Computed values

formula & space group & system & functional & average volume per atom [Å³ per atom] & measured \\
\hline
potassium sodium uranium oxide (K$_4$NaU$_3$O$_{12}$) & Im-3m, #229 & - & r2SCAN meta-GGA & 16.1 & - \\
HgCd$_3$Se$_3$Te & P3m1, #156 & - & DFT (PBEsol) & 29.7 & - \\
intermetallic CaYPd$_4$ & F-43m, #216 & - & r2SCAN meta-GGA & 18.7 & - \\
potassium manganese niobium chloride (K$_2$MnNb$_6$Cl$_{18}$) & R-3, #148 & - & r2SCAN+U & 23.1 & - \\
AsCl$_5$ & Pmmn, #59 & - & r2SCAN+rVV10 & 27.4 & - \\
intermetallic IrPdAl$_2$ & P4/mmm, #123 & - & r2SCAN meta-GGA & 13.8 & - \\
RhAl3S6 & R-3 & +0.8% uniaxial strain along [0001] & DFT (PBEsol) & 17.3 & - \\
intermetallic Ni$_2$AgSn & Ama2, #40 & at a pressure of 4 GPa & r2SCAN meta-GGA & 14.2 & - \\
intermetallic LiNb$_3$ & P4/mmm, #123 & - & DFT (PBEsol) & 17.8 & - \\
VAgGa & P21/m & - & r2SCAN meta-GGA & 15.5 & - \\
Cs$_2$W$_3$O$_{12}$Te & P6$_3$, #173 & - & HSE06 hybrid DFT & 16.5 & volume = 16.03 Å³/atom (296 K, diffraction) \\
Al$_2$Ga$_2$AsSb$_3$ & P3m1, #156 & +2% (11-20) biaxial strain & r2SCAN+SOC & 28.5 & - \\